DFT-r2SCAN predicts that rhombohedral Gd2H4S (R-3m, No. 166) has an E_f of -1.15 eV per atom.

r2SCAN+rVV10 predicts that rhombohedral GaSiSe (R-3m, No. 166) has an E_f of -0.45 eV per atom.

PET-OMat-S (machine-learned potential) predicts that VRuCoAl (P4mm) has an E_f of -0.46 eV per atom.

DFT-r2SCAN gives Sr2Zn4Ge3Si (P-4m2) an E_f of -0.39 eV per atom.

vdW-DF2 predicts that rhombohedral GeSc2SeTe3 (R3m, No. 160) has an E_f of -1.00 eV per atom.

rMS-RPBEl predicts that monoclinic GeSi3C6 (Cm, No. 8) has an E_f of 0.52 eV per atom.

SevenNet-0+D3(BJ) (machine-learned potential) gives monoclinic C2H9N4O4Sb (Cc, No. 9) an E_f of -0.73 eV per atom.

r2SCAN+U gives tetragonal CaCu3O4 (P4/mmm, No. 123) an E_f of -1.38 eV per atom.

PET-OMat-S (machine-learned potential) gives Sr2CuZn (R3m) (remark: doubtful: it includes the strain energy of another functional's geometry) an E_f of -0.16 eV per atom.

DFT-r2SCAN gives orthorhombic Pd14CuAl (Amm2, No. 38) an E_f of -0.16 eV per atom.

DFT-r2SCAN gives tetragonal YbAg2Si2 (I4/mmm, No. 139) an E_f of -0.35 eV per atom.

Measurements on ZnS (F-43m) find a formation enthalpy of -206.1 kJ/mol. DFT-r2SCAN predicts that zinc blende ZnS (F-43m, No. 216) has an E_f of -0.98 eV per atom.

DFT-r2SCAN predicts that orthorhombic Ti3TaZn2 (Pmmm, No. 47) has an E_f of -0.14 eV per atom.

Experiment gives WTe2 (Pmn21) a formation enthalpy of -38 kJ/mol (single crystal, 298.15 K, fluorine combustion calorimetry). r2SCAN+rVV10 gives monoclinic WTe2 (C2/m, No. 12) an E_f of -0.11 eV per atom.

r2SCAN+rVV10 gives a substitutionally disordered alloy of In2Se2.889O0.111 (P61, No. 169) an E_f of -0.70 eV per atom.

DFT-r2SCAN predicts that rhombohedral CaTcF6 (R-3, No. 148) has an E_f of -3.16 eV per atom.

DFT-r2SCAN gives hexagonal CaPdSb (P-6m2, No. 187) an E_f of -0.97 eV per atom.

vdW-DF2 gives tetragonal Sn5S2Se3 (I4/mmm, No. 139) an E_f of -0.52 eV per atom.

DFT-r2SCAN predicts that orthorhombic Fe14ZnGe (Cmmm, No. 65) has an E_f of -0.01 eV per atom.

DFT-HSE06 predicts that rhombohedral Sc4Ag2CuAl (R-3m, No. 166) has an E_f of -0.34 eV per atom.

DFT-r2SCAN gives tetragonal LiBa2AgO4 (P4/mmm, No. 123) an E_f of -1.91 eV per atom.

Measurements on Ag2CdSnSe4 (orthorhombic, Cmc21) find a formation enthalpy of -0.3897 eV/atom (298 K, EMF). DFT-r2SCAN gives Ag2CdSnSe4 (Ama2) an E_f of -0.32 eV per atom.

r2SCAN+rVV10 gives C18H17ClFNOS (P21) an E_f of -0.14 eV per atom.

r2SCAN+U gives α-Ni2P2O7 (P21/c, No. 14) an E_f of -2.10 eV per atom.

HSEsol gives spinel ZnCo2O4 an E_f of -1.55 eV per atom.

Measurements on AlN (hexagonal, P63mc) find a formation enthalpy of -318 kJ/mol (298 K). RPBE predicts that AlN (F-43m) has an E_f of -1.19 eV per atom.

DFT-PBEsol predicts that rhombohedral KCd2Ge2As3 (R-3m, No. 166) has an E_f of 0.00 eV per atom.

PBEsol+D3(BJ) predicts that Cs2MgI3Cl (Immm) has an E_f of -2.00 eV per atom.

SCAN predicts that orthorhombic Nb2Mn4Si5 (Ibam, No. 72) has an E_f of -0.49 eV per atom.

PET-MAD-S 1.6 (machine-learned potential) gives monoclinic CsKPH5 (Cm, No. 8) an E_f of -0.10 eV per atom.

r2SCAN+U+rVV10 predicts that cubic Cs2NaVCl6 (Fm-3m, No. 225) has an E_f of -2.02 eV per atom.

WC predicts that monoclinic Mg2Zn2SnGeO8 (C2/m, No. 12) has an E_f of -2.01 eV per atom.